{"formula": "Ag2ZnSiS4", "sg": "Pmn21", "case": "Ag vacancy", "xc": "HSE", "remark": "further charges may be stable", "(-/+) CTL above the VBM [eV]": 0.16, "(-/+) CTL below the CBM [eV]": 2.38}
{"formula": "monoclinic La₄PdSe₃", "sg": "P2/c", "xc": "r2SCAN+rVV10", "electronic DOS at the Fermi energy [per eV per atom]": 0.52}
{"formula": "triclinic S₆Sb₂Si₃", "sg": "P1̄", "xc": "an optimally tuned hybrid with spin-orbit coupling", "computed band gap [eV]": 1.66}
{"formula": "hexagonal CaPPt", "sg": "P6₃/mmc", "xc": "GGA-PBEsol", "minimum optical phonon frequency ω_min at the Γ point (imaginary modes negative) [cm^-1]": 58.24, "basal-plane resistivity due to electron-phonon scattering at room temperature [micro-ohm cm]": 19.04, "phonon contribution to the c-axis resistivity at room temperature [micro-ohm cm]": 180.4, "λe-ph": 0.618, "electronic mean free path at room temperature [nm]": 5.072}
{"formula": "orthorhombic B₆Mo₅", "sg": "Cmmm", "xc": "r²SCAN", "computed band gap [eV]": 0.00}
{"formula": "monoclinic F₆NiSn₂", "sg": "C2/c", "xc": "r2SCAN+U", "magnetic moment per atom [μB per atom]": 0.00}
{"formula": "trigonal Br₂CErY", "sg": "P3m1", "xc": "r2SCAN+rVV10 shifted to the HSE06 gap", "n∞": 2.59, "electronic dielectric constant": 6.72, "index of refraction at 589 nm": 2.55, "long-wavelength birefringence": 0.288, "Δn(589 nm)": 0.060, "photon energy hν at the 1 per micron onset of direct absorption [eV]": 1.65}
{"formula": "Cr2NiRh2", "sg": "C2/m", "xc": "r²SCAN", "real relative permittivity (n² − k²) at 633 nm": -14, "imaginary dielectric function ε2(633 nm)": 39}
{"formula": "FeRhIr2", "sg": "I4/mmm", "xc": "r2SCAN+SOC", "magnetization due to electron spin [T]": 0.73}
{"formula": "monoclinic Ag₂S₆Sb₃", "sg": "C2/m", "xc": "r²SCAN", "Im ε_inter at ħω = 3 eV": 20, "Im ε_inter at ħω = 5 eV": 7.4}
{"formula": "PtF4", "sg": "Fdd2", "xc": "MACE-MPA-0 (machine-learned potential)", "V/N [A^3/atom]": 14.1, "experiment": "volume = 12.71 Å³/atom (293 K, diffraction)"}
{"formula": "triclinic AlCl₄", "sg": "P1̄", "xc": "HSE", "computed band gap [eV]": 4.50}
{"formula": "CaBiO(CO3)F", "sg": "Pcca", "case": "holes", "xc": "HSE06+SOC", "remark": "The holes are so heavy that they may hop rather than move in bands, which the calculation assumes", "Seebeck coefficient S at T = 600 K and doping concentration 1e+18 cm⁻³ [μV K⁻¹]": 836, "Seebeck coefficient S at T = 600 K and doping concentration 1e+19 cm⁻³ [μV K⁻¹]": 637, "Seebeck coefficient S at T = 600 K and doping concentration 1e+20 cm⁻³ [μV K⁻¹]": 439, "Seebeck coefficient S at T = 600 K and doping concentration 1e+21 cm⁻³ [μV K⁻¹]": 238}
{"formula": "monoclinic Ag₂InSr₂", "sg": "C2/m", "xc": "r²SCAN", "V/N [A^3/atom]": 29.6}
{"formula": "orthorhombic Mo₄Nb₂W", "sg": "Fmm2", "case": "under 2 GPa", "xc": "r²SCAN", "first-shell W bond distance (max.) [Å]": 3.227, "ΔV/V [%]": -0.783}
{"formula": "rhombohedral Al₃FeO₈Zn₂", "sg": "R3̄m", "case": "at T = 300 K", "xc": "r2SCAN+U", "lattice thermal conductivity κL in the a direction [W m-1 K-1]": 24, "lattice contribution to the b-axis thermal conductivity [W m-1 K-1]": 24, "κ_lat (c axis) [W m-1 K-1]": 27}